Calculated properties

Co<sub>4</sub>MnHf in #216 was studied in DFT (r2SCAN), where its volume-normalized absorption cross section of a small nanosphere in water (400–700 nm) equals 14 μm²/μm³ and its volume-normalized absorption cross section of a small nanosphere in water (700–1350 nm) equals 3.8 μm²/μm³.
Within r2SCAN+U, PuMnNaCl<sub>6</sub> in #163 is found to have an average Bader charge of Na of 0.90 e, an average Bader charge of Mn of 1.46 e, an average Bader charge of Pu of 2.08 e and an average Bader charge of Cl of -0.74 e.
Within r2SCAN with spin–orbit coupling, Fr2NaSbF6 in Fm-3m is found to have a valence-band spin splitting of 0.00 meV, a coefficient α of the SOC-induced valence-band spin splitting of 0.00 eV Å, a magnitude of the conduction-band spin splitting of 0.00 meV and a conduction-band spin-splitting coefficient α of 0.00 eV Å.
C6H20Cl2N2O10 in C2/c (at 3 GPa) was studied in rVV10, where its lattice parameter along the a axis equals 16.37 angstrom, its lattice parameter b equals 6.997 angstrom, its c-axis length equals 13.01 angstrom, its crystal density equals 1.916 g/cm3, its average nearest-neighbour interatomic distance equals 1.164 angstrom and its shortest Cl nearest-neighbour distance equals 1.464 angstrom. When C6H20Cl2N2O10 (C2/c) is measured, a = 16.86, b = 7.266, c = 14.453 Å (single crystal, 150 K, single-crystal X-ray diffraction, on the paper's own axes).
Within DFT (PBEsol), Zn<sub>3</sub>MgSeTe<sub>3</sub> in #25 is found to have a wavenumber of the lowest-lying optical phonon at the Brillouin zone centre (negative if imaginary) of 46.08 cm-1.
Ga<sub>8</sub>Pt<sub>2</sub>Ir in #12 was studied in DFT (r2SCAN), where its real permittivity ε′ at 633 nm equals 1.8 and its absorptive part ε<sub>2</sub> of the complex permittivity for 633 nm light equals 19.
Within hybrid DFT (HSE06), FeBPO4(OH)2 in P3221 is found to have a theoretical band gap of 4.01 eV.
ZnRuLa in #189 was studied in DFT (r2SCAN), where its unscreened free-electron (Drude) plasma energy equals 2.64 eV, its lowest bare plasma energy over all polarisations equals 2.09 eV, its lowest plasmon excitation energy equals 13.01 eV, its LSPR quality factor −ε′/ε″ (λ = 633 nm) equals 0.32, its solar absorptance at zero transmittance equals 35 % and its T<sub>vis</sub> of a 10 nm film equals 17 %.
MoHfAs<sub>4</sub> in #8 was studied in DFT (r2SCAN), where its average Bader charge of Hf equals 1.67 e, its average Bader charge of Mo equals 0.81 e and its average Bader charge of As equals -0.62 e.
Within DFT (r2SCAN), Dy2Ni3Si5 in Ibam is found to have an interband contribution to ε<sub>2</sub> at 0.5 eV of 63, an interband contribution to ε<sub>2</sub> at 0.75 eV of 44, an interband contribution to ε<sub>2</sub> at 1 eV of 38, an interband contribution to ε<sub>2</sub> at 1.25 eV of 28, an interband contribution to ε<sub>2</sub> at 1.5 eV of 21 and an interband contribution to ε<sub>2</sub> at 2 eV of 18.
Within r2SCAN0, NiLa<sub>4</sub>Si<sub>5</sub>O<sub>18</sub> in #1 is found to have a ΔE<sub>f</sub> of -3.12 eV per atom.
Within r2SCAN+rVV10, ZrGeTe<sub>3</sub>Se in #36 is found to have an exfoliation energy of 19.9 meV/Å^2, an exfoliation energy of 69 meV/atom and a monolayer ionization potential of 5.07 eV.
BiInO<sub>4</sub>H<sub>2</sub> in #8 was studied in r2SCAN+rVV10, where its ΔE<sub>f</sub> equals -1.33 eV per atom.
KGaOS in Pmc21 was studied in DFT (r2SCAN), where its electron band mass equals 0.33 m_0.
Within DFT (r2SCAN), hexagonal Sn<sub>5</sub>Ti<sub>6</sub> is found to have a maximum spin moment within an atomic sphere of 0.40 μB and an E(best non-AM order) − E(best AM order) of -4.0 meV per magnetic atom.
Within r2SCAN+rVV10, the 119Sn Mössbauer parameters of SnRbCs<sub>2</sub>Sb<sub>2</sub> in #72 is found to have a Sn Mössbauer shift δ (w.r.t. CaSnO<sub>3</sub> or SnO<sub>2</sub>) of 2.66 mm/s, a quadrupole splitting (QS) at the Sn site of 0.04 mm/s, a principal EFG component V<sub>zz</sub> at the Sn site of -0.41 ×10²¹ V/m² and a η<sub>Q</sub>(Sn) of 0.74.